Calculated properties

## cubic scandium sesquioxide
B3LYP results
formation energy from the elements: -3.93 eV atom⁻¹
lab value: formation enthalpy = -1908 kJ/mol (298 K, Kubaschewski thermochemical tables)

## BaAuSF (Cmme)
hybrid DFT (HSE06) results
calculated band gap: 2.35 eV

## InYO2 (P63/mmc), on the lattice of InBiO2
SevenNet-0 (machine-learned potential) results
remark: without LO-TO splitting
maximum zone-center phonon frequency (no LO-TO splitting): 411 1/cm

## SnGeSi6 (R3)
GFN1-xTB (tight binding) results
density of states N(E) averaged over approximately E_F ± 0.2 eV: 0.193 states/eV per atom

## Pnma YF3(010) on F-43m ScNiBi(110)
r²SCAN+rVV10 with HSE06 band edges results
VBO (film relative to the substrate): -7.36 eV
CBO (film relative to the substrate): 2.75 eV

## RbGaSbH (P3m1)
DFT (r2SCAN) results
cell volume per atom: 26.4 A^3/atom

## AgCuAl2Te4 (I-42m), Ag vacancy
r²SCAN+rVV10 with HSE06 band edges results
(0/−1) acceptor level above the valence band: 0.07 eV
(0/−1) acceptor level below the conduction band: 1.42 eV

## Sc2Pd3Ag (P4mm), (001) plane strained biaxially by -2%
DFT (r2SCAN) results
density of states N(E) averaged over approximately E_F ± 0.2 eV: 0.569 states/eV per atom
E(ε) − E(0): 6.740 meV atom⁻¹
avg. in-plane stress (+ = tension): -2.927 GPa

## (100) CaLa2Ag3 surface (P4/mmm), terminated by half a plane of Ag, with CaLa2 beneath
DFT (r2SCAN) results
mean in-plane tensile surface stress: 0.5 N/m

## Rb4BiPu3O12 (P-1)
r²SCAN+U results
net spin magnetic moment including spin–orbit interaction: 2.82 μB per formula unit

## Sb4O5Cl2 (P21/c), CB electrons
HSE06+SOC results
Seebeck coefficient (1e+18 cm⁻³ doping, 300 K): -513 uV/K
Seebeck coefficient (1e+19 cm⁻³ doping, 300 K): -319 uV/K
Seebeck coefficient (1e+20 cm⁻³ doping, 300 K): -150 uV/K
Seebeck coefficient (1e+21 cm⁻³ doping, 300 K): -50 uV/K

## Pb4SnSe5 (R-3m)
r²SCAN+rVV10 results
distance to the convex hull: 10 meV atom⁻¹
energy of cohesion: 3.56 eV atom⁻¹
ρ_calc: 7.82 g/cm³
formation energy per atom including spin-orbit coupling: -0.539 eV atom⁻¹

## Ca2Ir2Si (C2/c), CB electrons
r²SCAN+SOC results
remark: The undoped crystal's own electrons and holes change the coefficient by 10 μV/K or more up to 10²¹ per cm³ at 300 K, up to 10²¹ at 600 K and up to 10²¹ at 900 K, and the second set's often at heavier doping and lower temperature too. Those values hang on the overlap, and on giving electrons and holes the same relaxation time. HSE06 gives these bands no gap
Seebeck coefficient (1e+18 cm⁻³ doping, 900 K): -20 uV/K
Seebeck coefficient (1e+19 cm⁻³ doping, 900 K): -20 uV/K
Seebeck coefficient (1e+20 cm⁻³ doping, 900 K): -19 uV/K
Seebeck coefficient (1e+21 cm⁻³ doping, 900 K): -17 uV/K

## α-gallium oxide hydroxide (Pnma)
DFT (r2SCAN) results
elastic modulus c44: 65.2 GPa
elastic modulus c55: 83.2 GPa
elastic modulus c66: 90.1 GPa

## AgZnAuI4 (I-4)
DFT (r2SCAN) results
formation energy from the elements: -0.36 eV atom⁻¹

## Ba2La2AgAuSe2Te4 (Amm2)
DFT (PBEsol) results
transverse sound velocity v_t of the polycrystalline aggregate: 1.871 km s⁻¹
Debye temperature from elastic constants: 198.2 K